Simulation summary

Calculations on orthorhombic VAu2 (space group Cmcm) with HSE06 yield a DOS within ~0.4 eV of E_F of 0.314 states/eV per atom and a max. atomic spin moment m_s of 2.507 μB. With HSE06, we obtain for the (001) surface of Zr4TiC5 (space group I4/mmm) (11.5 Å film) a DOS within ~0.2 eV of E_F of 0.114 states/eV per atom. With AM05, we obtain for orthorhombic Zn3Al (space group Cmmm) a minimum optical phonon frequency ω_min at the Γ point (imaginary modes negative) of 101.3 cm⁻¹. With HSE06, we obtain for FeP2O7 (space group P21) a largest magnitude of the magnetisation integrated over one Fe-centred atomic sphere of 4.08 μB and a largest magnitude of the magnetisation integrated over one O-centred atomic sphere of 0.26 μB. Calculations on La3Al2Sn4 (space group C2/m) with r2SCAN yield an E_f of -0.6 eV atom⁻¹. With r2SCAN, we obtain for triclinic Hg2As2O7 (space group P-1) a mean Bader charge on mercury atoms of 1.22 e, a mean Bader charge on arsenic atoms of 2.79 e and a mean Bader charge on oxygen atoms of -1.15 e. Calculations on Ccce AuSn4(001) on I41/amd TbPO4(110) with r2SCAN+rVV10 yield a minimum interfacial distance of 2.41 Å and an interface dipole barrier of 0.33 eV. Calculations on the (O_i–O_N) defect complex in beta-silicon nitride (space group P63/m) with PBE0 (remark: the host may rearrange around O_N(-1); the host may rearrange around O_i(-2)) yield a pair binding energy (O_N^- + O_i^2- → (O_N–O_i)^3-, energy released on pairing) of 0.15 eV. Calculations on ZnAl2ZrN4 (space group Pm) with PBEsol yield a minimum optical phonon frequency ω_min at the Γ point (imaginary modes negative) of 128.8 cm⁻¹, a ⟨ε_∞⟩ of 6.244 and a static refractive index n(0) averaged over directions of 2.499. Calculations on LaGeF (space group Cmcm) with r2SCAN yield a shear modulus of 49.7 GPa, an elastic modulus (E) of 125 GPa, a transverse contraction ratio of 0.26, a calculated density of 6.43 g cm⁻³, a hydrostatic bulk modulus of 87.7 GPa and an elastic anisotropy (universal index) of 0.43. With r2SCAN, we obtain for Ag2PtO4 (space group C2/m) an elastic constant C11 of 97.3 GPa, an elastic constant C12 of 51.3 GPa, an elastic constant C13 of 79.7 GPa, an elastic constant C22 of 213 GPa, an elastic constant C23 of 82.9 GPa and an elastic constant C33 of 171 GPa. Calculations on monoclinic NaHgF4 (space group C2/m) with r2SCAN yield an E_f of -1.9 eV atom⁻¹. With HSE06 with spin–orbit coupling, we obtain for n-type carriers in tetragonal silicon diselenide (space group I4/mcm) a maximum power factor per unit relaxation time (PF/τ) at 300 K of 15 ×10¹⁰ W/(m K² s), a maximum power factor per unit relaxation time (PF/τ) at 600 K of 39 ×10¹⁰ W/(m K² s) and a maximum power factor per unit relaxation time (PF/τ) at 900 K of 61 ×10¹⁰ W/(m K² s). With r2SCAN, we obtain for Ti5C4O (space group Immm) an interband ε_2 at 3 eV of 15 and an interband ε_2 at 5 eV of 10. In experiments on WV2O6 (P42/mnm), the ordered moment is 0.9 μB (for V, neutron powder diffraction). With LDA+U, we obtain for inverse trirutile WV2O6 a max. atomic spin moment m_s of 1.750 μB. With r2SCAN+rVV10, we obtain for YPO4(100) (I41/amd) with a Ti5Si4(100) (P41212) overlayer (remark: this method failed a lab check: work of separation) a work per unit area to separate the interface into two free surfaces of 1.30 J m⁻². With a hydrogen-like model (on r2SCAN's band mass), we obtain for Li_i in tetragonal Cd2OSe (space group I-42d) (remark: a hydrogen-like estimate) a position of the defect's donor level below E_CBM of 0.01 eV and a deepest defect level measured from the nearest band edge of 0.01 eV. Calculations on trigonal HgCdSeTe (space group P3m1) (uniaxially strained by +2.4% along [1-100]) with r2SCAN yield a calculated band-gap energy of 0.0 eV. With HSE06 with spin–orbit coupling, we obtain for tetragonal gold(I) chloride (space group I41/amd) a ratio of electrical conductivity to relaxation time at 900 K without doping of 5.7e-05 ×10¹⁸ per Ω m s. Calculations on rhombohedral Tl4MnSnF12 (space group R-3m) (pressurized to 6 GPa) with PBEsol yield a lattice parameter a of 5.709 Å, a unit-cell edge length c of 27.84 Å, a calculated density of 7.730 g cm⁻³ and a mean nearest-neighbor separation of 2.099 Å. With r2SCAN+U, we obtain for monoclinic Cu5Cr2O2(PO4)4 (space group C2) a [10−1] hole mass of 8.1 m_e, an effective hole mass parallel to b of 9.0 m_e and an effective mass of holes at 24° to the ab-plane normal of 13 m_e. Calculations on monoclinic NaAgCrCl6 (space group C2) with r2SCAN+U shifted to the HSE06 gap yield an index of refraction at 589 nm for light polarized 26° from the c-axis of 1.91, a 589 nm refractive index along an indicatrix axis inclined at 29° to a of 2.35 and an index of refraction along b at a wavelength of 589 nm of 3.64. With r2SCAN, we obtain for orthorhombic Pt2Ge3 (space group Pnma) a cell volume per atom of 18 Å³ per atom. Calculations on N_Te in tetragonal Cu2MgGeTe4 (space group I-42m) with DD-RSH-CAM yield a (0/-) level relative to the valence band maximum of 0.05 eV and a (0/-) level's depth below the conduction band minimum of 1.05 eV.